Simulation summary

Formula & Symmetry & System & Theory & Remark & Result & expt. \\
\hline
MgAl2Se4(0001) (R-3m)/yttrium fluorosulfide (0001) (P63/mmc) & - & - & r2SCAN+rVV10 with HSE06 band edges & - & hole barrier from MgAl2Se4 into YSF 1.35 eV; electron barrier from YSF into MgAl2Se4 -0.22 eV & - \\
RbSmO2 & R-3m, rhombohedral & substitutional C impurity at the O site (CO), at the allowed chemical potentials that minimize its formation energy & r2SCAN with HSE06 band edges & further charges may be stable & energy of defect formation with the Fermi level at the gap centre 4.68 eV & - \\
(001) SrSnO2 surface & Pmmn, orthorhombic & Sn-terminated, with 2 O beneath & r2SCAN+rVV10 & - & outward relaxation of surface Sn atoms relative to the slab center 0.02 Å & - \\
Na4MgSi2Te6 & C2, monoclinic & - & r2SCAN+rVV10 & - & me* (DOS) 1.1 m0; conduction band effective density of states Nc at room temperature 3e+19 cm^-3; ΔE to next CB 0.55 eV; hole effective mass mh* 1.7 m0; valence band DOS mass 3.7 m0; effective density of states in the valence band at room temperature 1.8e+20 cm^-3 & - \\
Mg6AgGa2 & C2/m, monoclinic & - & r2SCAN meta-GGA & - & unscreened plasma energy of the conduction electrons 6.44 eV; smallest eigenvalue of the unscreened plasma frequency tensor 6.37 eV; energy of the lowest-lying plasmon 11.85 eV; negative of the ratio of the real to the imaginary part of the permittivity at 633 nm 1.2; solar absorptivity of the opaque material 17 %; T_vis of a 10 nm film 15 % & - \\
CaYbInSe4 & Pnma, orthorhombic & - & r2SCAN+rVV10 & - & effective mass of holes in the b direction 2.6 m0; mh* along c 2.6 m0; effective mass of holes in the a direction 3.4 m0 & - \\
Pb3SnS4 & R-3m, rhombohedral & - & HISS & - & volume per atom 25.9 Å³/atom & - \\
La4SbTeS2 & Imma, orthorhombic & - & r2SCAN+rVV10 & - & occupied Sb 5p band center relative to the Fermi level -2.31 eV; Te 5s electron count per atom (filled states) 1.6; occupied Te 5s band center relative to the Fermi level -11.97 eV; Te 5p electron count per atom (filled states) 4.4; occupied Te 5p band center relative to the Fermi level -3.68 eV; S 3p electron count per atom (filled states) 4.5 & - \\
Rb2MgV3F12 & C2/m & - & HSE06 hybrid DFT & - & highest V on-site moment magnitude within atom-centered spheres 1.89 μ_B & - \\
C12H14N4O6Zn & P-1, triclinic & pressurized to 0.5 GPa & HSE06+D3(BJ) & - & volume per atom 9.3 Å³/atom & C12H14N4O6Zn (P-1) at ambient pressure: volume 10.34 Å³/atom (273 K, diffraction) \\
EuNpO3 & Pnma & - & r2SCAN meta-GGA & - & spacing between the uppermost valence band and the next one of like spin 0.00 eV & - \\
TaNi4Zn3 & P4/mmm, tetragonal & - & r2SCAN meta-GGA & - & optical dielectric constant (real part, 633 nm) -7.2; imaginary part of the relative permittivity at 633 nm 17 & - \\
RbRaNbS4 & P21/m, monoclinic & - & r2SCAN+rVV10 & - & volume per atom 31.4 Å³/atom & - \\
IrPtAg2Al4 & P4mm & -1.5% uniaxial strain along [100] & HSE06 hybrid DFT & - & calculated band gap 0.00 eV & - \\
Cr2MoCu12 & I4/m & - & PBEsol+DMFT & - & highest long-lived on-site d-electron moment in the paramagnetic (PM) phase 3.907 μ_B; largest unscreened (instantaneous) d-shell local moment 4.054 μ_B & - \\
SrC2-II & C2/c & neutral C vacancy, C-rich & r2SCAN meta-GGA & - & E_f (unrelaxed) 3.43 eV; Δμ_tot 2 μ_B & - \\